Comparing methods with experiment: band gap

### Na2GeSe3 (P21/c)
| source | value | notes |
|---|---|---|
| r2SCAN | 2.17 eV | calculated |
| r2SCAN+rVV10 | 2.16 eV | calculated |
| HSE06 | 2.67 eV | calculated |
| DD-r2SCANH with spin-orbit coupling | 3.28 eV | calculated |
| lab | 2.6 eV | absorption edge in optical transmission |

### LiCoPO4 (Pnma)
| source | value | notes |
|---|---|---|
| rev-vdW-DF2 | 0.29 eV | calculated |
| HSE06 | 4.57 eV | calculated |
| r2SCAN+U | 3.39 eV | calculated |
| LDA | 0.00 eV | calculated |
| lab | 4.6 eV | optical gap, powder, main absorption edge in diffuse reflectance |

### PrNi5 (P6/mmm)
| source | value | notes |
|---|---|---|
| PBEsol | 0.00 eV | calculated |
| MGGAC | 0.00 eV | calculated |
| TASK | 0.00 eV | calculated |
| lab | 0 eV | hexagonal, a metal, no gap |

### orthorhombic Mo2NiB2
| source | value | notes |
|---|---|---|
| PBEsol | 0.00 eV | calculated |
| LDA | 0.00 eV | calculated |
| HSE06 | 0.00 eV | calculated |
| r2SCAN+SOC | 0.00 eV | calculated |
| PBE | 0.00 eV | calculated |
| r2SCAN | 0.00 eV | calculated |
| optPBE-vdW | 0.00 eV | calculated |
| lab | 0 eV | metallic, no gap |

### Ca3PbN (Pm-3m)
| source | value | notes |
|---|---|---|
| PBEsol | 0.00 eV | calculated |
| PBE | 0.00 eV | calculated |
| r2SCAN | 0.00 eV | calculated |
| lab | 0 eV | metallic, no gap |

### YHg3 (P63/mmc)
| source | value | notes |
|---|---|---|
| PBE | 0.00 eV | calculated |
| r2SCAN+SOC | 0.00 eV | calculated |
| r2SCAN+rVV10 | 0.00 eV | calculated |
| r2SCAN | 0.00 eV | calculated |
| PBEsol | 0.00 eV | calculated |
| HSE06 | 0.00 eV | calculated |
| TM | 0.00 eV | calculated |
| lab | 0 eV | a metal, no gap |

### Mo2BC (Cmcm)
| source | value | notes |
|---|---|---|
| BEEF-vdW | 0.00 eV | calculated |
| HSE06 | 0.00 eV | calculated |
| r2SCAN+SOC | 0.00 eV | calculated |
| PBE | 0.00 eV | calculated |
| PBEsol | 0.00 eV | calculated |
| r2SCAN+rVV10 | 0.00 eV | calculated |
| r2SCAN | 0.00 eV | calculated |
| lab | 0 eV | a metal, no gap |

### CdMoTeO6 (P-421m)
| source | value | notes |
|---|---|---|
| r2SCAN | 3.53 eV | calculated |
| LDA | 2.93 eV | calculated |
| CAM-B3LYP, on the r2SCAN+rVV10 structure | 7.32 eV | calculated |
| PBE | 3.14 eV | calculated |
| G0W0@r2SCAN, plus r2SCAN's shift by spin-orbit coupling, on the r2SCAN+rVV10 structure | 4.95 eV | calculated |
| TPSS | 3.16 eV | calculated |
| PBEsol | 2.85 eV | calculated |
| HSE06 | 4.37 eV | calculated |
| lab | 3.59 eV | tetragonal |

### LaI2 (I4/mmm)
| source | value | notes |
|---|---|---|
| LDA (VWN) | 0.00 eV | calculated |
| PBEsol+D3(BJ) | 0.00 eV | calculated |
| revPBE | 0.00 eV | calculated |
| vdW-DF3-opt2 | 0.00 eV | calculated |
| LDA | 0.00 eV | calculated |
| r2SCAN+D3(BJ) | 0.00 eV | calculated |
| r2SCAN | 0.00 eV | calculated |
| PBE | 0.00 eV | calculated |
| lab | 0 eV | metallic, no gap |

### Ce3Pt3Bi4 (I-43d)
| source | value | notes |
|---|---|---|
| HSE06 | 0.00 eV | calculated |
| r2SCAN | 0.00 eV | calculated |
| r2SCAN+rVV10 | 0.00 eV | calculated |
| lab | 0.01 eV | single crystal, approximate, twice the activation energy, above about 50 K, activated resistivity |
| lab | 0.01 eV | cubic Y3Au3Sb4 type, small hybridization gap, from transport, activation-type resistivity |
| lab | 0.01 eV | roughly, a Kondo gap, at an unstated temperature |

### Ta2AlC (P63/mmc)
| source | value | notes |
|---|---|---|
| LDA | 0.00 eV | calculated |
| lab | 0 eV | 211 MAX phase, a metal, no gap |

### AgBiO3 (R-3)
| source | value | notes |
|---|---|---|
| r2SCAN+rVV10 | 0.00 eV | calculated |
| r2SCAN | 0.00 eV | calculated |
| PBE | 0.00 eV | calculated |
| rSCAN | 0.00 eV | calculated |
| PBEsol | 0.00 eV | calculated |
| PW91 | 0.00 eV | calculated |
| LDA | 0.00 eV | calculated |
| r2SCANh | 0.00 eV | calculated |
| lab | 0.87 eV | powder, UV-vis spectra |